Computed values

crystal, symmetry, case, functional, remark, result, lab value
C₈H₈N₂O, P-1, -, r2SCAN+rVV10 shifted to the HSE06 gap, -, direct optical absorption onset E_onset at 1 μm⁻¹ 3.67 eV; calculated onset–gap separation (E_onset − E_gap) 0.24 eV; direct optical absorption onset E_onset at 10 μm⁻¹ 3.81 eV; direct optical absorption coefficient α at λ = 589 nm 0.00 per μm; photovoltaic efficiency limit of a 0.5 μm film from direct optical transitions 0.6 %, -
CrAuSn₄, P4/mcc, -, r2SCAN meta-GGA, -, "unscreened plasma frequency 3.33 eV; rms electron group velocity at EF 4.92 ×10⁵ m/s; bulk resistivity × electron mean free path 23.2 ×10⁻¹⁶ Ω m²; ħω_p,min 3.07 eV; maximum plasma frequency 3.79 eV; ρλ along the most favorable axis 18.3 ×10⁻¹⁶ Ω m²", -
chalcopyrite magnesium germanium arsenide, -, -, r2SCAN meta-GGA, -, Pugh's ratio B/G 2.03; longitudinal speed of sound 4.87 km/s; vt 2.66 km/s; average sound speed v_avg 2.96 km/s; θD 303 K; lower limit of lattice thermal conductivity 0.67 W/(m K), -
tungsten digermanide (WGe₂), I4/mmm, "+1.5% uniaxial strain along [100], other dimensions held", HSE06 hybrid DFT, -, lowest optical phonon frequency at Γ (imaginary shown as negative) 159.6 1/cm, -
Cu₃Au₈Zn₂, Cmmm, -, r2SCAN meta-GGA, -, formation energy -0.05 eV/atom, -
KLaAu₂Sb₂, P-3m1, -, r2SCAN meta-GGA, -, formation energy -0.87 eV/atom, -
Ca₂PbF₆, P-6, -, r2SCAN+rVV10, -, bulk elastic modulus 99 GPa, -
Pb(001) on top of RhSi(110), -, -, r2SCAN+rVV10, -, interfacial work of separation 1.24 J m-2; work of adhesion Wad (at most 2γ_metal) 0.93 J m-2; wetting angle θ 0 °; equilibrium interfacial distance d0 2.04 Å, -
strontium germanate (SrGeO₃), P-1, "C replacing O, site 2i at 0.31 0.63 0.67", r2SCAN with HSE06 band edges, further charges may be stable, no-phonon line energy for hole trapping by the defect in charge state +1 2.87 eV; Franck-Condon shift dFC for capture of a hole by a center of charge +1 1.25 eV; average phonon energy for hole capture in charge state +1 60 meV; classical activation barrier to radiationless hole capture at a centre of charge +1 0.52 eV; vertical emission energy for radiative hole capture by the +1 state 1.62 eV; full width at half maximum of the emission band at 300 K for hole capture at charge +1 0.71 eV, -
Ca3Cd2Cu2As4, P-3m1, -2.25% biaxial strain in the (11-20) plane, r2SCAN meta-GGA, -, E(ε) − E(0) 9.088 meV atom⁻¹; mean in-plane normal stress in the tension-positive convention -3.088 GPa, -
Ba₄SrO₅, I4/m, -, r2SCAN meta-GGA, -, average on-site IFC (Ba) 89 N/m; average on-site IFC (Sr) 96 N/m; average on-site IFC (O) 59 N/m, -
TiCrC, R3m, -, SevenNet-l3i5 (machine-learned potential), without LO-TO splitting, ω_max(Γ) 800 1/cm, -
YbZnIn, P6₃/mmc, -, r2SCAN meta-GGA, -, ρλ product along the least favorable axis 15.9 ×10⁻¹⁶ Ω m², -
CsInPu2Cl8, P2/m, -, r2SCAN+U, -, Bader volume averaged over Cs sites 38.4 Å³; Bader volume averaged over In sites 33.5 Å³; Bader volume averaged over Pu sites 21.1 Å³; Bader volume averaged over Cl sites 36.2 Å³, -
La₄MgMo₂O₁₂, P-1, -, r2SCAN+U, -, energy separation to the next valence band of the same spin 0.19 eV, -
BeAl₂Te₃Se, P1, -, B3LYP+SOC, -, calculated VBM–CBM gap 2.67 eV, -
ZrRhSi₃, Cmmm, -, r2SCAN meta-GGA, -, ε2 at 0.5 eV excluding the intraband (Drude) term 45; ε2 at 0.75 eV excluding the intraband (Drude) term 32; ε2 at 1 eV excluding the intraband (Drude) term 28; ε2 at 1.25 eV excluding the intraband (Drude) term 22; ε2 at 1.5 eV excluding the intraband (Drude) term 20; ε2 at 2 eV excluding the intraband (Drude) term 19, -
BaMg₄Sn₈, I4/mmm, -, r2SCAN meta-GGA, -, "hyperbolic bandwidth 0.00 eV; mean ε2 over 800–2500 nm (interband only, no Drude term) 68", -
Ti₂CSb, P6₃/mmc, -, SCAN, doubtful: it includes the strain energy of another functional's geometry, formation energy -0.80 eV/atom, -
PdTe3Se2, P2/m, -, r2SCAN meta-GGA, doubtful: the cell and its end members may not have kept one structure, excess enthalpy over a mechanical mixture of P2/m PdTe₅ and P2/m PdSe₅ -32.13 meV atom⁻¹, -
Fe₂SeS₃, Pm, -, r2SCAN meta-GGA, -, refractive index nb (E ∥ b) 3.799; refractive index with the optical electric field at polar angle 14° from the z-axis and azimuthal angle 0° from the x-axis 4.045; refractive index with the optical electric field at polar angle 76° from the z-axis and azimuthal angle 180° from the x-axis 4.239, -
Rb₂ThF₆, P-62m, Th-on-Rb antisite defect, r2SCAN with HSE06 band edges, -, number of unpaired electrons (q = +3) 0.00; number of unpaired electrons (q = +2) 1; number of unpaired electrons (q = +1) 0.00; number of unpaired electrons (q = 0) 3, -
ZrRhZn₄, F-43m, -, r2SCAN meta-GGA, -, real part ε1 of the complex permittivity for 633 nm light 12; imaginary part of the dielectric function at 633 nm 33, -
silicon disulfide (SiS₂), Ibam, at 6 GPa, rVV10, -, V/N 20.0 Å^3/atom, SiS2 (I-42d) at ambient pressure: volume = 21.34 Å³/atom (diffraction)
Rb2LiVO4, Cmc21, -, r2SCAN meta-GGA, -, frequency of the strongest Raman-active phonon 858 1/cm; percent of the area under the Raman spectrum due to the strongest band 30; absolute Raman efficiency of the dominant peak 75 ×10⁻⁹ per cm per sr; total Raman scattering efficiency S 250 ×10⁻⁹ per cm per sr; average electronic dielectric constant 2.77, -
Ca4ZrN4, P-1, -, r2SCAN meta-GGA, -, shear modulus 43.5 GPa; modulus of elasticity 113 GPa; Poisson ratio (ν) 0.30; crystal density 3.35 g/cm^3; K 92.5 GPa; AU 0.64, -
non-crystalline (HfO₂)₀.₆₈₄(Nb₂O₅)₀.₁₅₁(Al₂O₃)₀.₀₉₂(La₂O₃)₀.₀₇₂, -, -, r2SCAN+rVV10, a learned potential made the glass; this method failed its lab check; its conductivities tend to be low, κAF at 300 K 0.789 W/(m K); thermal diffusivity a (T = 300 K) 0.327 mm²/s, -
BaSrF₂, R-3m, -, r2SCAN meta-GGA, -, ε2 at 0.5 eV excluding the intraband (Drude) term 30; ε2 at 0.75 eV excluding the intraband (Drude) term 13; ε2 at 1 eV excluding the intraband (Drude) term 7.3; ε2 at 1.25 eV excluding the intraband (Drude) term 6.9; ε2 at 1.5 eV excluding the intraband (Drude) term 5.2; ε2 at 2 eV excluding the intraband (Drude) term 3.4, -
FeCoAl, P3m1, -, r2SCAN meta-GGA, -, NN Fe–Co separation 2.44 Å; NN Co–Al separation 2.45 Å; NN Fe–Al separation 2.46 Å, -
TlNpF5, Immm, -, r2SCAN+U, -, calculated VBM–CBM gap 2.78 eV, -
Ti₂BAs, Cmcm, -, DFT (PBEsol), -, formation energy -0.80 eV/atom, -
SrAg₂GaS₄, I-42m, -, r2SCAN meta-GGA, -, reflectivity at 450 nm 19 %; reflectivity at 550 nm 18 %; reflectivity at 633 nm 18 %; reflectivity at 650 nm 18 %, -